Calculations on Cl₂F₄SrZn₂ in Cm with DFT (r2SCAN) yield an average high-frequency dielectric constant of 2.602 and a n∞ (orientational average) of 1.613.

Calculations on KLaRbTe₄Y in P2/m with DFT (PBEsol) yield an average high-frequency dielectric constant of 6.579 and a n∞ (orientational average) of 2.565.

With r2SCAN+D3(BJ)-ATM, we obtain for InO₇Ti₂Tl in C2 an average high-frequency dielectric constant of 4.556 and a n∞ (orientational average) of 2.135.

With DFT (PBEsol), we obtain for ordered CuAlTe₀.₅Se₀.₅S in P1 (remark: doubtful) an average high-frequency dielectric constant of 8.253 and a n∞ (orientational average) of 2.873.

Calculations on Cd₅OS₄ in I4̄m2 with DFT (PBEsol) (remark: doubtful) yield an average high-frequency dielectric constant of 6.969 and a n∞ (orientational average) of 2.640.

With DFT (PBEsol), we obtain for Al₂CuISe₃ in Cm (external pressure of 4 GPa) (remark: doubtful) an average high-frequency dielectric constant of 7.178 and a n∞ (orientational average) of 2.679.

Calculations on lead metatantalate in P4/mmm with DFT (PBEsol) yield an average high-frequency dielectric constant of 6.126, a n∞ (orientational average) of 2.475 and an optical birefringence (extraordinary minus ordinary) of -0.068.

With DFT (r2SCAN), we obtain for ordered Sn₀.₅Ge₀.₅S₂ in Pc an average high-frequency dielectric constant of 5.346 and a n∞ (orientational average) of 2.312.

Calculations on ordered In₀.₇₅Al₀.₂₅P in R3m with DFT (PBEsol) (remark: doubtful) yield an average high-frequency dielectric constant of 10.33 and a n∞ (orientational average) of 3.214.

With DFT (r2SCAN), we obtain for Mg₃NbO₈Sb in R3m an average high-frequency dielectric constant of 3.394 and a n∞ (orientational average) of 1.842.

With r2SCAN+D4, we obtain for zinc-blende beryllium selenide in F4̄3m an average high-frequency dielectric constant of 5.583, a n∞ (orientational average) of 2.363 and an optical birefringence (extraordinary minus ordinary) of 0.000. Experimentally, it has an electronic permittivity of 6.1.

Calculations on ordered SrS₀.₈Te₀.₂ in I4/m with DFT (r2SCAN) yield an average high-frequency dielectric constant of 4.513, a n∞ (orientational average) of 2.124 and an optical birefringence (extraordinary minus ordinary) of 0.001.

Calculations on Ga4SiO8 in C2/m (+4.5% biaxial strain in the (001) plane) with r2SCAN+D4 yield an average high-frequency dielectric constant of 3.600 and a n∞ (orientational average) of 1.897.

Calculations on F₈Na₆Sr in R3̄ with r2SCAN+D3(BJ) yield an average high-frequency dielectric constant of 1.871, a n∞ (orientational average) of 1.368 and an optical birefringence (extraordinary minus ordinary) of 0.008.

Calculations on K2OsO2Br2Cl2 in Fmmm with DFT (LDA) yield an average high-frequency dielectric constant of 3.800 and a n∞ (orientational average) of 1.949.

With SG4, we obtain for AgB₂CuS₂Se₂ in C2 an average high-frequency dielectric constant of 9.159 and a n∞ (orientational average) of 3.026.

With DFT (r2SCAN), we obtain for rock-salt radium selenide an average high-frequency dielectric constant of 4.617, a n∞ (orientational average) of 2.149 and an optical birefringence (extraordinary minus ordinary) of 0.000.

With r2SCAN+D3(BJ), we obtain for O₄SnZr in I4₁/a an average high-frequency dielectric constant of 4.783, a n∞ (orientational average) of 2.187 and an optical birefringence (extraordinary minus ordinary) of -0.084.

Calculations on Ag₂MgSe₄Ti in I4̄ with DFT (r2SCAN) yield an average high-frequency dielectric constant of 7.315 and a n∞ (orientational average) of 2.705.

Calculations on AlGaHgSe₄ in I4̄ with DFT (PBEsol) yield an average high-frequency dielectric constant of 8.071 and a n∞ (orientational average) of 2.841.